crystal, space group, system, functional, result, experiment
low-temperature orthorhombic La2CuO4, -, [001]–[100] shear strain: +2.25%, PBEsol, DOS within ~0.4 eV of E_F 0.157 states/eV per atom; strain energy per atom 1.979 meV atom⁻¹; shear component of the stress tensor 2.097 GPa, -
barium phosphide BaP3, No. 12, -, r²SCAN shifted to the HSE06 gap, "static refractive index n(0) 3.15; ε_inf 9.93; real refractive index (589 nm) 3.60; long-wavelength Δn 0.561; optical birefringence at 589 nm 0.494; E_onset (direct absorption, α = 1/μm) 0.98 eV", -
Ba3Cu2Ga9 intermetallic, No. 71, -, r2SCAN, calculated bandgap energy 0.00 eV, -
calcium lanthanum magnesium nitride CaLa2MgN, No. 123, -, r²SCAN+rVV10, calcium electric field gradient (V_zz) -5.53 ×10²¹ V/m²; Ca quadrupolar asymmetry parameter η_Q 0.00; size of the Ca NMR quadrupolar coupling C_Q 5.45 MHz; frequency of the uppermost Ca NQR line 1.17 MHz; lanthanum electric field gradient (V_zz) -29.8 ×10²¹ V/m²; La quadrupolar asymmetry parameter η_Q 0.29, -
AgVO(AsO4), No. 15, -, r²SCAN+U, hull distance 14 meV atom⁻¹; ρ 5.45 g/cc, -
In0.4375Al0.375Ga0.1875P/GaAs heterojunction grown on GaAs(001), -, -, HSE06 + SOC, valence band step from GaAs to In0.4375Al0.375Ga0.1875P -0.702 eV; calculated band gap of In0.4375Al0.375Ga0.1875P 2.152 eV; calculated band gap of GaAs 1.304 eV, -
ML SnS in contact with Sn (101), -, -, r²SCAN+rVV10, unrelaxed interfacial cleavage energy 0.475 J m⁻²; monolayer–substrate separation 3.075 angstrom; contact work function 4.198 eV; E_vac(with sheet) − E_vac(without sheet) -0.173 eV, -
barium chromium niobium oxide BaCr2Nb2O11, No. 5, -, r²SCAN+U shifted to the HSE06 gap, "calculated absorption edge offset above E_g 0.04 eV; E_onset (direct absorption, α = 10/μm) 2.31 eV; direct-transition absorption coefficient α(589 nm) 0.00 per μm; ideal PCE at 0.5 μm absorber thickness (direct transitions only) 12.6 %", -
Ba2SnTe2S2, No. 11, -, r²SCAN+rVV10, root-mean-square displacement of Ba along one axis at 0 K 0.043 angstrom; root-mean-square displacement of Sn along one axis at 0 K 0.040 angstrom; root-mean-square displacement of Te along one axis at 0 K 0.047 angstrom; root-mean-square displacement of S along one axis at 0 K 0.056 angstrom, -
Sr2B2S5, P1, -, r²SCAN + SOC, magnitude of the valence-band spin splitting 18 meV; conduction-band spin splitting 0.00 meV, -
Pb2GeSn, No. 166, -, PBEsol, ΔH_f 0.23 eV per atom, -
calcium zinc oxide Ca2ZnO3, No. 36, "(100) face, t_film = 11.2 Å", r²SCAN+D3(BJ), VBM depth below vacuum 3.35 eV, -
AgNCO, No. 11, -, SevenNet-l3i5+D3(BJ) (machine-learned potential), atomic volume 14.4 Å³ per atom, volume 14.89 Å³/atom (diffraction)
Tl4TeBrF, P21/m, -, r²SCAN+rVV10, per-atom electron population of the occupied Te(5p) states 4.3; centroid of the occupied Te 5p PDOS (E_VBM = 0) -1.57 eV; per-atom electron population of the occupied Br(4p) states 5.4; centroid of the occupied Br 4p PDOS (E_VBM = 0) -2.75 eV; per-atom electron population of the occupied F(2p) states 5.6; centroid of the occupied F 2p PDOS (E_VBM = 0) -4.99 eV, -
cubic NiP2, -, -, r2SCAN, G 121 GPa; elastic modulus 288 GPa; Poisson ratio 0.19; ρ 4.98 g/cc; bulk modulus under hydrostatic loading 157 GPa; elastic anisotropy index Aᵁ 0.46, density 4.7 g/cm³ (pyrite)
Cu2AgAu2Ga2 intermetallic, No. 12, -, r2SCAN, C46 6.6 GPa, -
nickel iridium zinc boride Ni2IrZnB, No. 123, -, r2SCAN, per-atom electron population of the occupied B(2p) states 2.8; occupied B 2p band center relative to the Fermi level -5.14 eV, -
thallium chromium hafnium sulfide Tl2CrHf2S6, No. 12, -, r2SCAN, hafnium electric field gradient (V_zz) -3.45 ×10²¹ V/m²; Hf quadrupolar asymmetry parameter η_Q 0.64; size of the Hf NMR quadrupolar coupling C_Q 281 MHz; frequency of the uppermost Hf NQR line 57.6 MHz, -
Y2MnAgC, P4/mmm, -, r2SCAN, average manganese spin moment with its induced spin polarisation included 2.48 Bohr magnetons, -
BaPdCuSn2 intermetallic, No. 129, -, r2SCAN, barium electric field gradient (V_zz) 4.06 ×10²¹ V/m²; Ba quadrupolar asymmetry parameter η_Q 0.00; size of the Ba NMR quadrupolar coupling C_Q 23.2 MHz; frequency of the uppermost Ba NQR line 11.6 MHz; palladium electric field gradient (V_zz) -1.72 ×10²¹ V/m²; Pd quadrupolar asymmetry parameter η_Q 0.00, -
CdZn2SSe2, Cm, -, PET-MAD-S 1.6 (machine-learned potential), "lowest zone-center optical phonon frequency (negative if imaginary) 54.46 cm-1; lattice thermal conductivity at 300 K, averaged over x, y and z 7.529 W/m·K; isotropic average of the lattice thermal conductivity tensor at 300 K in the absence of isotopic disorder 7.735 W/m·K", -
Sb2Se, No. 11, -, r²SCAN+rVV10, "absorption cross section per particle volume (C_abs/V) for a small sphere immersed in water, 400 to 700 nm 9.8 μm²/μm³; absorption cross section per particle volume (C_abs/V) for a small sphere immersed in water, 700 to 1350 nm 2.8 μm²/μm³", -
Pt3Sn (111)–wurtzite-type GaN (10−10) interface, -, -, r²SCAN+rVV10 with HSE06 band edges, Schottky barrier to the conduction band 1.73 eV, -
LaYO2Te, No. 107, biaxially strained by -0.8% in the (001) plane, HSE06, calculated bandgap energy 2.25 eV, -